At the HSE level, ScIrO4 (P21/c) shows a calculated least direct gap of 1.32 eV.
According to HSE, La2YbSnO6 (R-3) has a calculated least direct gap of 1.51 eV, a calculated band gap with spin-orbit coupling of 0.97 eV and a calculated least direct gap with spin-orbit coupling of 1.01 eV.
At the HSE06+D3 level, MoTe2 (P63/mmc) shows a calculated least direct gap of 1.34 eV, a density of 8.48 g/cm³ and an energy above competing phases of -120 meV/atom. Experiment gives it a smallest direct gap of 1.06 eV (spectroscopic ellipsometry) and a density of 7.7 g/cm³ (hexagonal, 298 K).
At the HSE level, K2TlCuF6 (Fm-3m) shows a calculated least direct gap of 0.99 eV.